DFT results

Cu2Pd13 in P-1
functional: r2SCAN meta-GGA
d ln μ/d ln V of the magnetic moment μ: 0.91
bulk modulus of elasticity: 180 GPa

Al3CoNiPtZr3 in P-6
functional: r2SCAN meta-GGA
d ln μ/d ln V of the magnetic moment μ: 4.77
bulk modulus of elasticity: 152 GPa

CoO10P2Ti2 in P2_1/c
functional: r²SCAN+U
d ln μ/d ln V of the magnetic moment μ: 0.01
bulk modulus of elasticity: 98.5 GPa

Al3C3Cr4V2 in C2/c
functional: r2SCAN meta-GGA
d ln μ/d ln V of the magnetic moment μ: 3.94
bulk modulus of elasticity: 154 GPa

EuGe3Ni in I4mm
functional: r2SCAN meta-GGA
d ln μ/d ln V of the magnetic moment μ: 0.03
bulk modulus of elasticity: 90.2 GPa
experiment: bulk modulus 79 GPa (high-pressure XRD)

Ba6Ag2In in Immm
functional: r2SCAN meta-GGA
d ln μ/d ln V of the magnetic moment μ: 1.70
bulk modulus of elasticity: 15.3 GPa

MoCrGaC in P-6m2
functional: r2SCAN meta-GGA
d ln μ/d ln V of the magnetic moment μ: 1.49
bulk modulus of elasticity: 178 GPa

Ba2HfS6V in Fm-3m
functional: r2SCAN meta-GGA
d ln μ/d ln V of the magnetic moment μ: 2.79
bulk modulus of elasticity: 77.4 GPa

Fe3Mn in I4/mmm
functional: r2SCAN meta-GGA
d ln μ/d ln V of the magnetic moment μ: 0.47
bulk modulus of elasticity: 146 GPa

AsCrO6Ti in P-31c
functional: r²SCAN+U
d ln μ/d ln V of the magnetic moment μ: 0.25
bulk modulus of elasticity: 205 GPa

AlCoFe2 in P4mm
functional: r2SCAN meta-GGA
d ln μ/d ln V of the magnetic moment μ: 0.74
bulk modulus of elasticity: 165 GPa

CeGaZn in P6_3/mmc
functional: r2SCAN meta-GGA
d ln μ/d ln V of the magnetic moment μ: 0.15
bulk modulus of elasticity: 59.2 GPa

BaMnN3 in Cmcm
functional: r2SCAN meta-GGA
d ln μ/d ln V of the magnetic moment μ: 1.86
bulk modulus of elasticity: 86.9 GPa

Fe6GaIr in R-3m
functional: r2SCAN meta-GGA
d ln μ/d ln V of the magnetic moment μ: 0.58
bulk modulus of elasticity: 179 GPa

AuIr2Ti3 in P4/mmm
functional: r2SCAN meta-GGA
d ln μ/d ln V of the magnetic moment μ: 1.61
bulk modulus of elasticity: 196 GPa

MnFe2Zn in P4/mmm
functional: r2SCAN meta-GGA
d ln μ/d ln V of the magnetic moment μ: 0.56
bulk modulus of elasticity: 125 GPa